Task: estimate the DFT (r2SCAN) result for Ni₅Rh₃ (space group Cmmm).
Answer: modulus of rigidity 104 GPa and E-modulus 270 GPa

Task: estimate the DFT (r2SCAN) result for Mg3NiPd2Ga3 (space group P-62m).
Answer: modulus of rigidity 38.6 GPa, E-modulus 102 GPa, ν 0.33, ρ 6.53 g/cm^3, bulk modulus B 94.2 GPa and universal elastic anisotropy index 1.0

Q: What does DFT (r2SCAN) give for CrNiGe (space group P-62m)?
A: The modulus of rigidity is 74.8 GPa, the E-modulus is 191 GPa, the ν is 0.28, the ρ is 7.60 g/cm^3, the bulk modulus B is 142 GPa and the universal elastic anisotropy index is 0.12.

Task: estimate the DFT (r2SCAN) result for Cr₆C₅N (space group P-62m).
Answer: modulus of rigidity 284 GPa and E-modulus 677 GPa

Q: What does DFT (r2SCAN) give for Y₄Sn₂Sb (space group I-42d)?
A: The modulus of rigidity is 34.6 GPa, the E-modulus is 88.2 GPa, the ν is 0.28, the ρ is 5.96 g/cm^3, the bulk modulus B is 65.4 GPa and the universal elastic anisotropy index is 0.21.

Task: estimate the DFT (r2SCAN) result for TiW5Re2 (space group R-3m).
Answer: modulus of rigidity 155 GPa and E-modulus 399 GPa

In the lab, Nb2O5 (P2/m) shows a shear modulus of 58.5 GPa (polycrystal, 295 K, sonic resonance). In the lab, Nb2O5 (phase not stated) shows a Young's modulus of 180 GPa (298 K).
Task: estimate the DFT (r2SCAN) result for R-Nb₂O₅.
Answer: modulus of rigidity 55 GPa and E-modulus 148 GPa

Task: estimate the DFT (r2SCAN) result for YMn₂PN (space group Cmcm).
Answer: modulus of rigidity 85.1 GPa, E-modulus 204 GPa, ν 0.20, ρ 5.81 g/cm^3, bulk modulus B 112 GPa and universal elastic anisotropy index 0.14

Task: estimate the r²SCAN+rVV10 result for ordered Ba₃Sb₀.₅P₁.₅ (space group P2₁/m).
Answer: modulus of rigidity 12 GPa and E-modulus 32 GPa

Task: estimate the DFT (r2SCAN) result for CaRuGe (space group P4/nmm).
Answer: modulus of rigidity 42.3 GPa, E-modulus 106 GPa, ν 0.25, ρ 5.74 g/cm^3, bulk modulus B 67.6 GPa and universal elastic anisotropy index 0.83

Q: What does r²SCAN+rVV10 give for AuBiSb₂ (space group C2/m)?
A: The modulus of rigidity is 24.4 GPa, the E-modulus is 65.1 GPa, the ν is 0.33, the ρ is 10 g/cm^3, the bulk modulus B is 63.7 GPa and the universal elastic anisotropy index is 4.8.

Task: estimate the DFT (r2SCAN) result for defect chalcopyrite CdGa2Se4 (space group I-4).
Answer: modulus of rigidity 21 GPa and E-modulus 53 GPa

Q: What does DFT (r2SCAN) give for MnCo₂Ni₈ (space group C2/m)?
A: The modulus of rigidity is 101 GPa and the E-modulus is 260 GPa.

Q: What does DFT (r2SCAN) give for Fe₆Al₅Ge (space group P2/m)?
A: The modulus of rigidity is 76 GPa.

Q: What does DFT (r2SCAN) give for half-Heusler LiInSn?
A: The modulus of rigidity is 24.4 GPa, the E-modulus is 60.8 GPa, the ν is 0.25, the ρ is 5.28 g/cm^3, the bulk modulus B is 40.2 GPa and the universal elastic anisotropy index is 0.70.

Task: estimate the DFT (r2SCAN) result for RhTi₂Se₄ (space group C2/m).
Answer: modulus of rigidity 48.7 GPa, E-modulus 124 GPa, ν 0.27, ρ 6.40 g/cm^3, bulk modulus B 91.0 GPa and universal elastic anisotropy index 0.26

As measured, Lu2SiO5 (C2/c) has a shear modulus of 71 GPa (polycrystal, 295 K, impulse excitation), a Young's modulus of 176 GPa (polycrystal, 295 K, impulse excitation), a Poisson's ratio of 0.24 (polycrystal, 295 K, impulse excitation), a density of 7.4 g/cm³ and a bulk modulus of 113 GPa (polycrystal, 295 K, impulse excitation).
Task: estimate the DFT (r2SCAN) result for X1-Lu₂SiO₅.
Answer: modulus of rigidity 56.9 GPa, E-modulus 148 GPa, ν 0.30, ρ 7.83 g/cm^3, bulk modulus B 105 GPa and universal elastic anisotropy index 3.3

Q: What does r²SCAN+rVV10 give for SrPdIn (space group Pnma)?
A: The modulus of rigidity is 25 GPa and the E-modulus is 66 GPa.

Task: estimate the DFT (r2SCAN) result for ordered Ba₁.₅Sr₀.₅Ge (space group Ibam).
Answer: modulus of rigidity 11.0 GPa, E-modulus 27.7 GPa, ν 0.27, ρ 4.53 g/cm^3, bulk modulus B 18.0 GPa and universal elastic anisotropy index 1.1

Q: What does DFT (r2SCAN) give for Hf2Zr3Zn3 (space group Immm)?
A: The modulus of rigidity is 35.9 GPa, the E-modulus is 97.2 GPa, the ν is 0.35, the ρ is 8.81 g/cm^3, the bulk modulus B is 109 GPa and the universal elastic anisotropy index is 2.0.

Task: estimate the DFT (r2SCAN) result for Ni₁₃Pt₂ (space group P-1).
Answer: modulus of rigidity 84 GPa and E-modulus 221 GPa

Q: What does DFT (r2SCAN) give for Ti₈VBi₂ (space group C2/m)?
A: The modulus of rigidity is 47.9 GPa, the E-modulus is 123 GPa, the ν is 0.29, the ρ is 7.00 g/cm^3, the bulk modulus B is 94.2 GPa and the universal elastic anisotropy index is 0.18.

Q: What does DFT (r2SCAN) give for ScPtAl (space group P-62m)?
A: The modulus of rigidity is 26 GPa and the E-modulus is 74 GPa.

Q: What does DFT (r2SCAN) give for Ta4Nb3Fe (space group P4/mmm)?
A: The modulus of rigidity is 54.0 GPa, the E-modulus is 148 GPa, the ν is 0.37, the ρ is 12.8 g/cm^3, the bulk modulus B is 188 GPa and the universal elastic anisotropy index is 0.05.

Q: What does DFT (r2SCAN) give for MgIn₄SnS₈ (space group R3m)?
A: The modulus of rigidity is 18.6 GPa, the E-modulus is 51.1 GPa, the ν is 0.37, the ρ is 4.29 g/cm^3, the bulk modulus B is 65.9 GPa and the universal elastic anisotropy index is 1.5.

Q: What does DFT (r2SCAN) give for BaAuGa (space group P-6m2)?
A: The modulus of rigidity is 17.1 GPa, the E-modulus is 45.7 GPa, the ν is 0.34, the ρ is 7.90 g/cm^3, the bulk modulus B is 45.8 GPa and the universal elastic anisotropy index is 0.16.

Q: What does DFT (r2SCAN) give for zircon-type YAsO₄?
A: The modulus of rigidity is 59 GPa and the E-modulus is 156 GPa.

Task: estimate the DFT (r2SCAN) result for La₂Pd₄ZnAl₃ (space group P-4m2).
Answer: modulus of rigidity 10.1 GPa, E-modulus 29.3 GPa, ν 0.45, ρ 7.17 g/cm^3, bulk modulus B 101 GPa and universal elastic anisotropy index 17

Q: What does r²SCAN+rVV10 give for CeSbTe (space group P4/nmm)?
A: The modulus of rigidity is 37.6 GPa, the E-modulus is 93.1 GPa, the ν is 0.24, the ρ is 7.22 g/cm^3, the bulk modulus B is 58.7 GPa and the universal elastic anisotropy index is 0.50.

Q: What does r²SCAN+U give for LiMnTiO₄ (space group Imma)?
A: The modulus of rigidity is 68 GPa and the E-modulus is 173 GPa.

Task: estimate the DFT (r2SCAN) result for Nb₆SbTe (space group Pm-3).
Answer: modulus of rigidity 92.4 GPa, E-modulus 237 GPa, ν 0.28, ρ 9.14 g/cm^3, bulk modulus B 181 GPa and universal elastic anisotropy index 0.18

Q: What does r²SCAN+U give for KNa2Ni2O4 (space group P21/c)?
A: The modulus of rigidity is 27.8 GPa, the E-modulus is 72.4 GPa, the ν is 0.30, the ρ is 3.55 g/cm^3, the bulk modulus B is 55.8 GPa and the universal elastic anisotropy index is 2.2.